First-principles data

r2SCAN gives Ca2AgSi3 (Fmmm) an Allen–Dynes logarithmic average frequency of 20.1 meV and a r2SCAN product λ⟨ω²⟩ of EPC constant and mean square phonon frequency of 103 meV².

r2SCAN gives dihafnium selenide (Hf2Se) (P63/mmc) a ΔE_f of -0.93 eV per atom.

r2SCAN+U gives Ba2NbMoO6 (Fm-3m) a ΔE_f of -3.04 eV per atom.

r2SCAN gives NaAsSeS (Cc) a ΔE_f of -0.70 eV per atom.

r2SCAN+rVV10 predicts that Hg2CdO2 (C2/m) has a mass per unit volume of 11.01 g/cm³, a formation energy ΔE_cp relative to the most competing phases of 10 meV per atom and an E_coh per atom of 2.41 eV per atom.

PBEsol gives InAl2Sb3 (I-4m2) a lowest optical phonon frequency at Γ (imaginary shown as negative) of 43.73 cm⁻¹, a lattice thermal conductivity (κ_xx + κ_yy + κ_zz)/3 at 300 K of 13.13 W/(m·K), a κ_L (⊥ c, 300 K) of 15.14 W/(m·K) and an average lattice thermal conductivity of the isotopically pure crystal at 300 K of 13.25 W/(m·K).

r2SCAN gives Hf2Ni2Bi3 (R3m) a volume per atom of 24.3 A^3/atom.

r2SCAN+U predicts that Cs2TiVBr6 (P-3m1) has a mass per unit volume of 4.21 g/cm³ and a formation energy ΔE_cp relative to the most competing phases of 9 meV per atom.

r2SCAN gives RbKBa2F6 (P21/m) a magnetic moment of 0.00 μ_B/atom.

As measured, PdS (tetragonal PdS, P42/m) has a highest zone-centre phonon of 400.1 cm⁻¹ (ceramic, 10 K, Raman scattering). PBE gives palladium sulfide (PdS) (P42/mmc) (remark: without LO-TO splitting) a highest Γ-point phonon frequency of 390 cm⁻¹.

PET-OMat-S+D3(BJ) (machine-learned potential) predicts that a neutral In-on-Sb antisite in In3AlP3Sb (Amm2) (32-atom cell, from the pure elements) has a formation energy of 1.92 eV.

PBE gives ZnBe2Cl6 (I-42d) a mass per unit volume of 2.24 g/cm³, a formation energy ΔE_cp relative to the most competing phases of 22 meV per atom and an E_coh per atom of 3.26 eV per atom.